Calculated properties

PBEsol+DMFT at 600 K with a fixed double counting, paramagnetic gives Fe9Ga (space group R-3m, #166) (double counting: fixed, bands: pbesol, kelvin: 600) a charge gap of the paramagnetic DMFT solution of 0.0 eV, a maximum single-axis long-lived local moment of the paramagnetic phase from DMFT of 2.23 Bohr magnetons and a highest DMFT-calculated instantaneous local moment along the quantization axis of 2.56 Bohr magnetons.

PBEsol+DMFT at 600 K with a fixed double counting, paramagnetic predicts that Ti24CrAl7 (space group P-6m2) (double counting: fixed, bands: pbesol, kelvin: 600) has a charge gap of the paramagnetic DMFT solution of 0.0 eV, an effective mass enhancement from dynamical mean-field theory of 1.50, a DMFT Sommerfeld coefficient per mole of formula units of 78.1 mJ/(mol K²), a long-time local moment from DMFT of 2.23 Bohr magnetons and an equal-time local moment from DMFT of 3.02 Bohr magnetons.

PBEsol+DMFT at 600 K, paramagnetic predicts that CuNi3O6 (space group P-1, #2) (double counting: following, bands: pbesol, kelvin: 600) has a charge gap of the paramagnetic DMFT solution of 0.0 eV, a maximum single-axis long-lived local moment of the paramagnetic phase from DMFT of 0.96 Bohr magnetons and a highest DMFT-calculated instantaneous local moment along the quantization axis of 1.40 Bohr magnetons.

r²SCAN+DMFT at 600 K with a fixed double counting, paramagnetic predicts that L12 CrPt3 (space group Pm-3m, #221) has a charge gap of the paramagnetic DMFT solution of 0.0 eV, a highest DMFT-calculated instantaneous local moment along the quantization axis of 3.70 Bohr magnetons and a maximum single-axis long-lived local moment of the paramagnetic phase from DMFT of 3.44 Bohr magnetons.

PBEsol+DMFT at 600 K, paramagnetic gives TiVN2 (space group Pmmn, #59) a charge gap of the paramagnetic DMFT solution of 0.0 eV.

r²SCAN+DMFT at 600 K with J = 0.38 eV and a fixed double counting, paramagnetic predicts that Cu2Sb-type manganese aluminum germanide (j: 0.38, double counting: fixed, bands: r2scan, kelvin: 600) has a charge gap of the paramagnetic DMFT solution of 0.0 eV, a maximum single-axis long-lived local moment of the paramagnetic phase from DMFT of 0.94 Bohr magnetons and a highest DMFT-calculated instantaneous local moment along the quantization axis of 1.93 Bohr magnetons. Experiment gives MnAlGe (P4/nmm) a band gap of 0 eV (metallic, no gap).

r²SCAN+DMFT at 600 K with a fixed double counting, paramagnetic gives Co2PdPtGe2 (space group P21/m, #11) a charge gap of the paramagnetic DMFT solution of 0.0 eV, an effective mass enhancement from dynamical mean-field theory of 1.46, a DMFT Sommerfeld coefficient per mole of formula units of 16.0 mJ/(mol K²), a highest DMFT-calculated instantaneous local moment along the quantization axis of 1.39 Bohr magnetons and a maximum single-axis long-lived local moment of the paramagnetic phase from DMFT of 0.31 Bohr magnetons.

r²SCAN+DMFT at 600 K with a fixed double counting, paramagnetic gives Co21Sn2B6 (space group Fm-3m, #225) a charge gap of the paramagnetic DMFT solution of 0.0 eV, a highest DMFT-calculated instantaneous local moment along the quantization axis of 1.57 Bohr magnetons and a maximum single-axis long-lived local moment of the paramagnetic phase from DMFT of 0.49 Bohr magnetons.